Computed values

| Formula | Symmetry | System | Functional | Remark | Result | experimental value |
|---|---|---|---|---|---|---|
| Ti3Pd5 on BP(001) | - | - | r2SCAN with HSE06 band edges | this method failed its lab check | n-type barrier height 1.21 eV; p-type barrier height 0.74 eV | - |
| cubic Mo3Sb7 | Im-3m | - | r²SCAN | - | volumetric mass density 8.51 g/cm3; E_coh 3.47 eV/atom; D(E_F) 0.90 per eV per atom | - |
| triclinic C18H16CoN14O2 | P-1 | - | r2SCAN+rVV10 shifted to the HSE06 gap | - | refractive index in the long-wavelength limit 1.73; high-frequency relative permittivity 3.00; real part of the complex refractive index at 589 nm 1.76; Δn(λ → ∞) 0.324; refractive-index anisotropy at 589 nm 0.344; ν_d 39 | - |
| In2O3 | - | Mn migration by the interstitial mechanism, bixbyite, charge +2, unpaired electrons: 5 | CCSD(T) embedded in RPA+ | this method missed its lab check | migration barrier in all three dimensions 0.96 eV | - |
| triclinic GeHTe | P-1 | - | r2SCAN with spin–orbit coupling | - | r2SCAN+SOC band gap 0.17 eV | - |
| cubic V4GaS8 | - | - | OFR2 | - | cell volume per atom 16.9 Å3/atom | volume 17.34 Å³/atom (diffraction) |
| rhombohedral ordered Hf0.25Zr0.75N | R-3m | - | r²SCAN | - | daylight transmission at 10 nm thickness 65 %; width of the energy range where the principal components of Re ε differ in sign 0.00 eV; mean imaginary part of the interband dielectric function from 800 to 2500 nm 6.0 | - |
| orthorhombic Bi2TiSb | Cmc21 | - | GGA-PBEsol | - | lowest optical phonon frequency at Γ (imaginary shown as negative) 40.30 cm^-1 | - |
| orthorhombic Al2In3P3As2 | Imm2 | - | GFN1-xTB (tight binding) | without LO-TO splitting | highest Γ-point phonon frequency 393 cm^-1 | - |
| Ti5B2Bi | I4/mcm | - | r²SCAN | - | net spin moment with SOC 2.29 μB per formula unit | - |
| RuZn3 on a 6H-SiC (0001) substrate | - | - | r²SCAN | - | interface energy per unit area 1.31 J m-2 | - |
| tetragonal Ga2MgO4(100) | P4122 | terminated by half a plane of Ga2O4 over MgGa3O4, from the bulk band edges | r²SCAN | - | surface EA 4.28 eV | - |
| Cs2Y2PaSe6 | C2/m | - | r2SCAN+rVV10 | - | Cs a-axis RMS displacement at 298 K 0.165 Å; rms displacement of Cs along the b axis at 298 K 0.163 Å; square root of the c-axis mean-square displacement (MSD) of Cs at 298 K 0.126 Å; Y a-axis RMS displacement at 298 K 0.092 Å; rms displacement of Y along the b axis at 298 K 0.094 Å; square root of the c-axis mean-square displacement (MSD) of Y at 298 K 0.118 Å | - |
| orthorhombic SnHgGeAs2 | Imma | - | r2SCAN+rVV10 | - | cell volume per atom 27.2 Å3/atom | - |
| monoclinic Sc4PAsBi2 | P2/m | +3.6% shear strain between [010] and [001] | r²SCAN | - | lowest optical phonon frequency at Γ (imaginary shown as negative) 70.35 cm^-1 | - |
| Ag2PuCl6 | C2/m | - | GGA-PBEsol | - | volumetric mass density 4.736 g/cm3; average distance from each atom to its closest neighbor 2.554 Å; unit-cell edge length a 11.48 Å; unit-cell edge length b 7.278 Å; unit cell dimension c 6.351 Å; β (conventional cell) 117.3 degrees | - |